DFT results

| Compound | Space group | System | measured | Functional | Remark | Result |
|---|---|---|---|---|---|---|
| V5O9 | P1 | - | - | r2SCAN+U | - | NV (300 K) 9.5e+19 per cm³; E(VB) − E(VB−1) in the spin channel of the valence-band maximum 0.05 eV; energy separation between the spin-up and spin-down valence-band maxima 2.12 eV |
| monoclinic Sc2InN | C2/m, no. 12 | - | - | r²SCAN | - | cell volume per atom 17.1 Å³/atom |
| trigonal AgMgVCl6 | P-31c, no. 163 | - | - | r2SCAN+U | - | silver electric field gradient (Vzz) -1.56 ×10²¹ V/m²; asymmetry parameter η of the Ag EFG tensor 0.01; magnesium electric field gradient (Vzz) 0.20 ×10²¹ V/m²; asymmetry parameter η of the Mg EFG tensor 0.00; magnitude of e²qQ/h at the Mg site 0.983 MHz; highest-frequency Mg NQR line 0.295 MHz |
| tetragonal Ba2Zn2BiSbF2 | P4mm, no. 99 | - | - | HSE | - | lowest zone-center optical phonon frequency (negative if imaginary) 31.34 cm⁻¹ |
| hexagonal SrCaP2 | P-62m, no. 189 | at T = 300 K | - | r2SCAN+rVV10 | - | lattice thermal conductivity along the a axis within a single 100 nm grain 3.5 W m⁻¹ K⁻¹; lattice thermal conductivity κL of an individual 100 nm crystallite along the b axis 3.5 W m⁻¹ K⁻¹; lattice thermal conductivity along the c axis within a single 100 nm grain 3.8 W m⁻¹ K⁻¹ |
| tetragonal RbLaTa2O7 | P4/mmm, no. 123 | - | - | r²SCAN | - | shortest Ta–O bond length 1.78 Å; shortest La–O bond length 2.69 Å; shortest Rb–O bond length 3.15 Å |
| orthorhombic Rh2IrZn8 | Immm, no. 71 | - | - | r²SCAN | - | shortest Zn–Zn distance 2.51 Å; shortest Rh–Zn bond length 2.57 Å; shortest Ir–Zn bond length 2.58 Å |
| cubic TiPdCuGa | F-43m, no. 216 | - | - | HSE12s | - | cell volume per atom 14.2 Å³/atom |
| trigonal ZrSn2O6 | P-31m, no. 162 | at T = 300 K | - | r²SCAN | - | κ_lat 17 W m⁻¹ K⁻¹; lattice thermal conductivity without isotope scattering 17 W m⁻¹ K⁻¹; lattice thermal conductivity κL for 100 nm grains 9.5 W m⁻¹ K⁻¹; phonon thermal diffusivity 6.6 mm²/s; isochoric volumetric heat capacity 2.57 MJ/(m³ K); anharmonic linewidth/frequency (heat-capacity-weighted, %) 1.1 |
| monoclinic BaCo2Sn2 | C2/c, no. 15 | - | - | r²SCAN | - | density of states at the Fermi energy including spin-orbit interaction 0.46 per eV per atom |
| trigonal PtCu2Zn3 | P-3m1, no. 164 | - | - | r²SCAN | - | hyperbolic bandwidth 0.00 eV; average interband dielectric loss factor ε″ over the 800–2500 nm band 25 |
| MgLaNi2Al2 | P-3m1 | on the lattice of MgLaNi2Ga2 | - | vdW-DF-cx | - | density of states N(E) averaged over approximately EF ± 0.2 eV 0.650 states/eV per atom |
| tetragonal Pd4Au3In | I4/mmm, no. 139 | - | - | r²SCAN | - | density of states at the Fermi energy including spin-orbit interaction 0.18 per eV per atom |
| Ta | Im-3m | -1% uniaxial strain along [001] | unstrained Ta (Im-3m): volume = 18.06 Å³/atom (diffraction) | PET-OMat-S (machine-learned potential) | - | cell volume per atom 18.2 Å³/atom |
| tetragonal Zr2OsPtSb2(201) slab | P-4m2, no. 115 | - | - | GGA-PBEsol | may be polar | specific surface energy 1.80 J/m^2 |
| tetragonal CaZnF4 | I41/a, no. 88 | - | - | r2SCAN+rVV10 | - | ρ_calc 4.03 g/cm³; decomposition energy (negative if stable) 14 meV/atom; crystal binding energy relative to isolated atoms 4.68 eV per atom |
| orthorhombic Ba2NiCoN2 | Pmmm, no. 47 | - | - | r2SCAN + spin-orbit coupling | - | orbital magnetic moment of nickel with spins along c 0.003 μB; orbital magnetic moment of cobalt with spins along c 0.079 μB; Ni orbital moment for magnetization along the b axis 0.003 μB; Co orbital moment for magnetization along the b axis 0.069 μB |
| tetragonal RbCuO | I4/mmm, no. 139 | - | - | r²SCAN | - | mean Rb on-site force constant 38 N/m; mean Cu on-site force constant 200 N/m; mean O on-site force constant 187 N/m |
| ZrTiIr2 | Cmcm | - | - | r²SCAN | - | second-order elastic constant C44 114 GPa; second-order elastic constant C55 105 GPa; second-order elastic constant C66 61.9 GPa |
| Ni2PdSn4 | R-3m | - | - | r²SCAN | - | DOS at EF 0.31 per eV per atom |
| tetragonal Ba5Ca4 | I4/mmm, no. 139 | - | - | r²SCAN | - | ⟨q_Bader⟩(Ba) 0.43 e; ⟨q_Bader⟩(Ca) -0.54 e |
| Rh3Cu | P4/mmm | - | - | GGA-PBEsol | without LO-TO splitting | highest Γ-point phonon frequency 260 cm⁻¹ |
| orthorhombic Sc3Ni4P4 | Immm, no. 71 | - | - | r²SCAN | - | ⟨q_Bader⟩(Sc) 1.59 e; ⟨q_Bader⟩(Ni) -0.10 e; ⟨q_Bader⟩(P) -1.09 e |
| cubic MgYCo4 | F-43m, no. 216 | - | - | HSEsol | doubtful: the run may have ended in a false, metastable or unconverged electronic or spin state; without LO-TO splitting | highest Γ-point phonon frequency 281 cm⁻¹ |
| La4AsPS2 | P2/m | - | - | r2SCAN+rVV10 | - | N_5d(EF) of La in states/(eV·La atom) 0.53; N_4f(EF) of La in states/(eV·La atom) 0.094; N_4s(EF) of As in states/(eV·As atom) 0.001; N_4p(EF) of As in states/(eV·As atom) 0.075; N_3p(EF) of P in states/(eV·P atom) 0.064; N_3p(EF) of S in states/(eV·S atom) 0.050 |
| monoclinic Pb4S3Te | C2/c, no. 15 | - | - | GGA-PBEsol | - | E_f -0.48 eV per atom |
| Ir8Cu | I4/mmm | (110) surface, 22.9 Å film | - | HSEsol | doubtful: it includes the strain energy of another functional's geometry | specific surface energy 3.51 J/m^2 |
| TiSi2 on AlN(0001) | - | - | - | r2SCAN with HSE06 band edges | this method failed its lab check | n-type barrier height 2.43 eV; p-type barrier height 3.18 eV |
| 1L MoSSe (S side down) in contact with RuO2(110) | - | - | - | r2SCAN+rVV10 with HSE06 band edges | this method failed a lab check: a barrier's change between two contacts, against spectra | n-type barrier height 1.009 eV; p-type barrier height 0.938 eV |
| triclinic K8Pb2O7(O2) | P1, no. 1 | - | - | HSE | - | calculated minimum direct energy gap 2.72 eV; calculated fundamental gap including spin–orbit effects 2.70 eV |
| tetragonal Mg3ZnIn2 | P4/mmm, no. 123 | - | - | r²SCAN | - | plasma energy ħω_p 8.92 eV; Fermi velocity vF (rms) 13.4 ×10⁵ m/s; product of resistivity and mean free path 8.74 ×10⁻¹⁶ Ω m²; ωp,min 8.66 eV; maximum plasma frequency 9.05 eV; resistivity scaling figure of merit ρλ for the best axis 8.69 ×10⁻¹⁶ Ω m² |
| tetragonal BaDy2PdO5 | P4/mbm, no. 127 | Pd_{Ba} center | - | r2SCAN with HSE06 band edges | - | zero-phonon line for electron capture in charge state 0 2.61 eV; relaxation energy for electron capture in charge state 0 1.00 eV; mean phonon energy Eph for capture of an electron by the 0 charge state 44 meV; Huang–Rhys factor (lower bound) for electron capture in the 0 charge state 22.7; free-to-bound emission peak (radiative electron capture, initial q = 0) 1.61 eV |